Calculated properties

Pd14AgTe in Amm2
functional: r2SCAN
net magnetic moment μ: 0.15 Bohr magnetons per atom

fct CoPt, -2.25% biaxial strain in the (001) plane, other dimensions held
functional: HSE06
net magnetic moment μ: 1.21 Bohr magnetons per atom
experiment: unstrained CoPt (P4/mmm): net moment 1.2 μB/atom

SrCa3V4O12 in Pm
functional: r²SCAN+U
net magnetic moment μ: 0.00 Bohr magnetons per atom

CaReF6 in R-3
functional: r2SCAN
net magnetic moment μ: 0.00 Bohr magnetons per atom

CdAl4P4Se in R3m
functional: r2SCAN
net magnetic moment μ: 0.00 Bohr magnetons per atom

La6RuSb2 in P-62m
functional: r²SCAN+rVV10
net magnetic moment μ: 0.26 Bohr magnetons per atom

MgRhSb in F-43m
functional: r2SCAN
net magnetic moment μ: 0.00 Bohr magnetons per atom

VIrB in Pnma
functional: PBEsol
net magnetic moment μ: 0.00 Bohr magnetons per atom

Fe2Rh7Pt2 in P-1
functional: r2SCAN
net magnetic moment μ: 0.00 Bohr magnetons per atom

CrRuCo4Al2 in R-3m
functional: HSE06
remark: doubtful: the cell isn't fully relaxed
net magnetic moment μ: 1.34 Bohr magnetons per atom

Sr2FeTaO6 in P4/mmm
functional: N12-SX
net magnetic moment μ: 0.50 Bohr magnetons per atom

MnIrSi in Pnma
functional: r2SCAN
net magnetic moment μ: 0.00 Bohr magnetons per atom

Zr3TiN4 in P-6m2
functional: PBEsol
net magnetic moment μ: 0.00 Bohr magnetons per atom

ReTeS in F-43m
functional: r²SCAN+rVV10
net magnetic moment μ: 0.00 Bohr magnetons per atom

Ba2MnNbO6 in Fm-3m, spins alternating (001) planes
functional: PBEsol
net magnetic moment μ: 0.00 Bohr magnetons per atom

TaRu3Si2 in P4/mmm
functional: r2SCAN
net magnetic moment μ: 0.00 Bohr magnetons per atom